Simulation summary

compound	symmetry	case	functional	remark	result	lab value
rhombohedral La8SnBi4Te3	R-3m, no. 166	-	r2SCAN+rVV10	-	tellurium 5s density of states at the Fermi energy per eV per tellurium atom 0.002; tellurium 5p density of states at the Fermi energy per eV per tellurium atom 0.045	-
tetragonal ZrFeCoP2	I-4m2, no. 119	-	DFT-r2SCAN	-	color coordinate L* 73; a* 0.00; CIE 1976 b* coordinate 2; chroma in the CIE L*a*b* colour space 2	-
tetragonal La5Ag4Zn(100) surface	P4/mmm, no. 123	terminated by 2 Ag (out of Ag4Zn), with 5 La beneath	DFT-r2SCAN	-	WF 3.4 eV	-
triclinic Co3Mn3V2O16	P1, no. 1	-	r2SCAN+U	-	stiffness coefficient c44 67.2 GPa; stiffness coefficient c55 68.0 GPa; stiffness coefficient c66 97.3 GPa; stiffness coefficient c14 4.1 GPa; stiffness coefficient c15 1.4 GPa; stiffness coefficient c16 -1.8 GPa	-
quadruple perovskite CaCu3Mn4O12	Im-3, no. 204	-	r2SCAN+U	-	ΔEf -1.7 eV per atom	-
monoclinic FeBSe3	Cc, no. 9	-	r2SCAN+rVV10	-	cell volume per atom 19 A^3/atom	-
C10H4N2S6	P-1	-	r2SCAN+rVV10	-	stiffness coefficient c11 23.3 GPa; stiffness coefficient c12 6.0 GPa; stiffness coefficient c13 10.9 GPa; stiffness coefficient c22 18.7 GPa; stiffness coefficient c23 7.8 GPa; stiffness coefficient c33 58.6 GPa	-
Ba2Zn(PO4)2	C2/m	-	DFT-r2SCAN	-	stiffness coefficient c11 112 GPa; stiffness coefficient c12 49.8 GPa; stiffness coefficient c13 40.6 GPa; stiffness coefficient c22 167 GPa; stiffness coefficient c23 27.0 GPa; stiffness coefficient c33 100 GPa	-
monoclinic MgSi16O32(001) surface	P2/m, no. 10	terminated by 2 O, with Si2O, Si2O and 2 O beneath	DFT-r2SCAN	-	E_surf 0.7 J m⁻²	-
monoclinic SrMnF5	C2/c, no. 15	-	r2SCAN+U	-	magnetic moment per atom 0.0 μ_B/atom	-
ZnSe(110) [F-43m] on MoS2(0001) [P6_3/mmc]	-	-	r2SCAN+rVV10	-	ideal work of separation (W_sep) 0.24 J m⁻²; shortest nearest-neighbor distance across the interface 3.46 Å; interface dipole barrier -0.05 eV	-
monoclinic Tl2Ag2CdF6	C2/m, no. 12	-	DFT-r2SCAN	-	cell volume per atom 18 A^3/atom	-
La4PNS2	P2/m	-	DFT-r2SCAN	-	stiffness coefficient c11 150 GPa; stiffness coefficient c12 52.5 GPa; stiffness coefficient c13 63.4 GPa; stiffness coefficient c22 148 GPa; stiffness coefficient c23 65.0 GPa; stiffness coefficient c33 137 GPa	-
trigonal SnW2O8	P-3m1, no. 164	-	N12	-	hole eff. mass (directional harmonic avg.) 3.015 m_0	-
cubic V6IrPd	Pm-3, no. 200	-	DFT-r2SCAN	-	reflectivity (450 nm) 62 %; reflectivity (550 nm) 67 %; reflectivity (633 nm) 69 %; reflectivity (650 nm) 70 %	-
orthorhombic Pa2H5	Ibam, no. 72	-	DFT-r2SCAN	-	ρλ product along the least favorable axis 15.4 ×10⁻¹⁶ Ω m²	-
cubic La4P3	I-43d, no. 220	-	r2SCAN+rVV10	-	lanthanum 5d density of states at the Fermi energy per eV per lanthanum atom 1.39; lanthanum 4f density of states at the Fermi energy per eV per lanthanum atom 0.15; phosphorus 3p density of states at the Fermi energy per eV per phosphorus atom 0.17	-
tetragonal Sc5Sb4Te	I4/m, no. 87	-	PBEsol+SOC	-	electron-phonon resistivity at 300 K 19 μΩ cm	-
TeO3	Fd-3m	-	DD-r2SCANH with spin-orbit coupling	-	calculated bandgap energy 3.7 eV	TeO3 (VF3-type rhombohedral (phase I, beta-TeO3), R-3c): band gap 3.25 eV (powder)
tetragonal Be4Si2CN4	I-4m2, no. 119	temperature: 300	r2SCAN+rVV10	-	LTC in the direction of easiest heat flow at 300 K from the phonon Boltzmann equation at the r2SCAN level 44.94 W/mK; isotopically pure average lattice thermal conductivity at 300 K (r2SCAN, BTE) 35.07 W/mK; four-phonon scattering rate of heat-carrying phonons normalized to their total rate at 300 K (Boltzmann equation, r2SCAN functional) 7.6 %; mean free path above which phonons carry half of the heat at 300 K (Boltzmann transport, r²SCAN) 25.2 nm; a-axis lattice thermal conductivity at 300 K (r2SCAN, phonon BTE) 44.94 W/mK; lattice thermal conductivity along the b axis at 300 K (BTE, r2SCAN) 44.94 W/mK	-
Ti3TaAl2N2	P3m1	-	DFT-r2SCAN	-	a 2.980 Å; c-axis length 13.77 Å	-
tetragonal YBi(PO4)2	I-4m2, no. 119	point defect Bi_Y, in the growth that favours it most	r2SCAN with HSE06 band edges	further charges may be stable	formation energy in the 0 charge state with the Fermi level at the valence band maximum 0.08 eV; formation energy in the -1 charge state with the Fermi level at the valence band maximum 5.41 eV; formation energy in the -2 charge state with the Fermi level at the valence band maximum 9.82 eV; formation energy in the -3 charge state with the Fermi level at the valence band maximum 15.02 eV; formation energy in the -4 charge state with the Fermi level at the valence band maximum 19.55 eV	-
orthorhombic Sr3Ag4Si4	Immm, no. 71	-	DFT-r2SCAN	-	width of the photon-energy range with hyperbolic dispersion 0.00 eV; average interband contribution to Im(ε) in the 800–2500 nm range 22	-
rhombohedral Ba3V2Se8	R-3m, no. 166	conduction electrons	HSE06+SOC	-	S (300 K, doping 1e+18 cm⁻³) -691 μV/K; S (300 K, doping 1e+19 cm⁻³) -493 μV/K; S (300 K, doping 1e+20 cm⁻³) -295 μV/K; S (300 K, doping 1e+21 cm⁻³) -103 μV/K	-